First-principles data

Compound, Symmetry, experimental value, Method, Remark, Result
Li24RhNb7O32, Cm, -, DFT (r2SCAN), the magnetic order is undecided, max. atomic moment 0.86 μ_B; volume magnetization μ_0M 0.04 T; E(lowest non-FM order) − E(FM) 0.0 meV per magnetic atom
Cr3GaC2, "P63/mmc, no. 194", -, DFT-PBEsol, -, max. atomic moment 0.63 μ_B; volume magnetization μ_0M 0.29 T; abs(P(E_F)) 7 %; E(lowest non-FM order) − E(FM) 5 meV per magnetic atom
TaVC2, "R-3m, no. 166", -, DFT (r2SCAN), -, max. atomic moment 0.57 μ_B; volume magnetization μ_0M 0.00 T; abs(P(E_F)) 0.00 %; E(lowest non-FM order) − E(FM) -10.5 meV per magnetic atom
Mn3Si, "P63/mmc, no. 194", "Mn3Si (DO3, Fm-3m): ordered moment 0.19 μB (for Mn, A,C site)", DFT (r2SCAN), -, max. atomic moment 3.36 μ_B; volume magnetization μ_0M 0.55 T; abs(P(E_F)) 21 %; E(lowest non-FM order) − E(FM) -83 meV per magnetic atom
YFeO2(AsO4), "P21/m, no. 11", -, r²SCAN+U+rVV10, -, max. atomic moment 3.21 μ_B; volume magnetization μ_0M 0.00 T; E(lowest non-FM order) − E(FM) -133 meV per magnetic atom
La4Mg, I4/mmm, -, DFT (r2SCAN), -, max. atomic moment 0.25 μ_B; volume magnetization μ_0M 0.04 T; abs(P(E_F)) 13 %; E(lowest non-FM order) − E(FM) 19 meV per magnetic atom
Sr3Ca5Mn8O24, "Pm, no. 6", -, DFT (r2SCAN), -, max. atomic moment 2.39 μ_B; volume magnetization μ_0M 0.00 T; E(lowest non-FM order) − E(FM) -55 meV per magnetic atom
BaRu4O8, "I4/m, no. 87", -, DFT (r2SCAN), -, max. atomic moment 0.57 μ_B; volume magnetization μ_0M 0.00 T; abs(P(E_F)) 0.00 %; E(lowest non-FM order) − E(FM) -29 meV per magnetic atom
KBa3Ir6O19, "R3, no. 146", -, DFT (r2SCAN), -, max. atomic moment 0.38 μ_B; volume magnetization μ_0M 0.00 T; abs(P(E_F)) 0.00 %; E(lowest non-FM order) − E(FM) -9 meV per magnetic atom
Ca4IrO6, "R-3c, no. 167", "ordered moment 0.42 μB (for Ir, 4 K, neutron powder diffraction)", DFT (r2SCAN), the magnetic order is undecided, max. atomic moment 0.46 μ_B; volume magnetization μ_0M 0.08 T; abs(P(E_F)) 100 %; E(lowest non-FM order) − E(FM) 4 meV per magnetic atom
ZrTiCr2Mn2, Imm2, -, DFT (r2SCAN), -, max. atomic moment 2.84 μ_B; volume magnetization μ_0M 0.01 T; abs(P(E_F)) 7 %
Ca7BeNb8F48, "R3m, no. 160", -, DFT (r2SCAN), the magnetic order is undecided, max. atomic moment 0.53 μ_B; volume magnetization μ_0M 0.08 T; E(lowest non-FM order) − E(FM) 0.0 meV per magnetic atom